Calculated properties

At the r2SCAN+rVV10 level, In4Sb3As in P-43m shows an enthalpy of formation of -0.2 eV per atom.

According to hybrid DFT (HSE06), LiSbO3 in Pnna has a calculated bandgap of 4.3 eV.

At the r2SCAN+rVV10 with HSE06 band edges level, cubic KCl(110)/rhombohedral RbPrSe2(10-14) (remark: 4f levels left out) shows a band offset VBM(KCl) − VBM(RbPrSe2) of -2.59 eV and a band offset CBM(KCl) − CBM(RbPrSe2) of 1.49 eV.

According to r2SCAN+U, CrNpO4(OH)2 in P-1 has a calculated bandgap of 0.6 eV.

At the r2SCAN with HSE06 band edges level, the BeCu–Ge(100) interface (remark: this method failed its lab check) shows a ΦBn of 0.58 eV and a ΦBp of 0.07 eV.

At the r2SCAN with HSE06 band edges level, the point defect V(Cl) in Ba2Ho(BO3)2Cl in P2_1/m shows a no. of unpaired electrons for defect charge +1 of 0.00, a no. of unpaired electrons for defect charge 0 of 1 and a no. of unpaired electrons for defect charge -1 of 0.00.

At the SCAN level, RaP2O6 in P-31m (remark: doubtful) shows a hole effective mass mh* harmonically averaged over directions of 2.615 m_0.

According to DFT (r2SCAN), the Sr-Rh-Ag compound Sr5RhAg2 in C2/c has a ρ × λ (worst axis) of 53.4 ×10⁻¹⁶ Ω m².

According to DFT (r2SCAN), the Fe-Pd-Pt compound Fe3Pd3Pt2 in Cmmm has a magnitude of ms(Pd) with SOC of 0.38 μB, a magnitude of ms(Pt) with SOC of 0.45 μB and a net spin magnetic moment including spin–orbit interaction of 11.80 μB per formula unit.

According to r2SCAN+rVV10, K7O2BrCl2 in I4/mmm has an energy above the convex hull of 21 meV per atom, a cohesive energy of 3.04 eV per atom and a mass density of 2.25 g/cm3.

At the DFT (r2SCAN) level, the La-Ru-Al compound La4RuAl in C2/c shows a saturation magnetization of 0.032 T and a Fermi-level spin polarization of 1 %.

According to DFT (r2SCAN), MnRhPo in F-43m has a maximum atomic magnetic moment μ_max of 4.16 μB, a saturation magnetization of 0.78 T, a magnitude of the spin polarisation of the Fermi-level density of states of 44 % and an E(lowest non-FM order) − E(FM) of 62 meV per magnetic atom.

According to r2SCAN+rVV10, R-3m Ba3Nb2O8(01-12) on R-3m RbNdSe2(0001) has a W_sep of 0.661 J m-2, a smallest cross-interface atomic separation of 2.66 Å and an interfacial dipole of 1.99 eV.

In the lab, HfAu2 (I4/mmm) shows a = 3.52 Å (MoSi2 type). At the DFT (r2SCAN) level, HfAu2 in I4/mmm shows a lattice parameter a of 3.550 Å and a cell parameter along the c axis of 8.697 Å.

At the r2SCAN+rVV10 level, CaInBr3 (calcium indium bromide) in Cmcm shows an average Ca Bader charge of 1.56 e, an average In Bader charge of 0.75 e and an average Br Bader charge of -0.77 e.

According to r2SCAN+rVV10, Tl2Bi2NpS6 (thallium bismuth neptunium sulfide) in C2/m has an energy above the convex hull of 17 meV per atom, a cohesive energy of 3.87 eV per atom, a mass density of 6.63 g/cm3 and a formation energy E_f calculated with spin–orbit coupling (SOC) of -0.757 eV per atom.

According to DFT (r2SCAN), the Mg-Pd-Cu compound Mg6PdCu in I4/mmm has a B0 of 54 GPa.

At the DFT (r2SCAN) level, Mg6ZrSn in Amm2 shows a calculated electronic band gap Eg with SOC included of 0.00 eV.

At the DFT (r2SCAN) level, ScAgGaSn in Pmmm shows an absorptive part of the interband relative permittivity at 3 eV of 12 and an absorptive part of the interband relative permittivity at 5 eV of 8.2.

At the TASK level, cubic BaZrO3 in Pm-3m shows a calculated difference between the minimum direct gap and the fundamental gap with the TASK functional of 0.20 eV.

At the r2SCAN+U level, Cs2BaNpF8 in I-4m2 shows a principal EFG component Vzz at the Ba site of -0.42 ×10²¹ V/m², an electric field gradient asymmetry η at the barium nucleus of 0.00, a modulus of the barium nuclear quadrupole coupling e²Qq/h of 2.39 MHz, a highest zero-field quadrupole resonance frequency of the Ba nuclei of 1.20 MHz, a principal EFG component Vzz at the F site of 4.73 ×10²¹ V/m² and an electric field gradient asymmetry η at the fluorine nucleus of 0.13.

According to DFT (r2SCAN), alpha-Ge3N4 has a largest component of the Pockels tensor of 0.54 pm/V, a maximum n³r of 5.62 pm/V and a highest n³r normalized by the relative permittivity in the field direction of 0.61 pm/V.

Measurements on GeS (Pnma) find a volume of 20.48 Å³/atom (diffraction). According to r2SCAN+rVV10, GeS in Amm2 has an atomic volume of 21 A^3/atom.

According to DFT (r2SCAN), La3Bi5O12 (lanthanum bismuth oxide) in I-43m (T = 300 K) has a 100 × F_cubic/F_harmonic at classical thermal displacements of 16, a 100 × τ_4ph⁻¹/τ_total⁻¹ for heat-carrying modes of 6 and a percent of lattice heat conduction due to interband phonon tunneling of 21.

At the r2SCAN+rVV10 level, the Ir(111)/LiF(110) (rock salt structure) interface shows a vertical distance across the interface of 2.51 Å.

At the DFT (PBEsol) level, La substituting for Ba in Ba2EuSbO6 in Fm-3m (1 in 8) shows a density of states N(E) averaged over approximately EF ± 0.4 eV of 0.720 states/eV per atom, an electron spin polarization in an energy window around EF of 100 %, a total spin moment ms of the cell of 25 μB and a maximum local spin moment of 6.117 μB.

At the r2SCAN+rVV10 level, MoO3·H2O in P-1 shows an effective mass of holes at an angle of 16° to [1−10] of 2.4 m_0, an effective mass of holes at an angle of 23° to [110] of 4.9 m_0 and a mh at 20° to the (001) plane normal of 11 m_0.

According to DFT (r2SCAN), Sr3ZnNb2O9 (strontium zinc niobium oxide) in P-3m1 has a bulk modulus divided by modulus of rigidity of 2.37, a longitudinal wave velocity of 6.61 km s⁻¹, a transverse acoustic velocity of 3.44 km s⁻¹, a Debye sound velocity vD of 3.85 km s⁻¹, a θ_Debye of 488 K and a κL,min of 1.4 W m-1 K-1.

According to EAM (force field), Ti2TaMo3 in P2/m has a lowest optical-branch frequency at the BZ center (negative for an imaginary mode) of 86.08 cm⁻¹.

At the DFT (r2SCAN) level, Mg2ScTaN4 (magnesium scandium tantalum nitride) in P2/m shows a calculated min. direct gap (incl. SOC) of 0.79 eV.

According to PBEsol with spin–orbit coupling, LaSbTe in P4/nmm has a superconducting gap Δ of 0.020 meV, a λL of 54 nm, a coherence length of 6500 nm, a phonon-enhanced Sommerfeld coefficient of 2.7 mJ/(K² mol of formula units), a total DOS at the Fermi level (both spins) of 0.27 per eV per atom and a plasma frequency of 4.3 eV.

At the PBE0-1/3 level, Cd3STe2 in P6_3mc shows a calculated smallest valence-to-conduction band gap at the same k-point of 2.185 eV.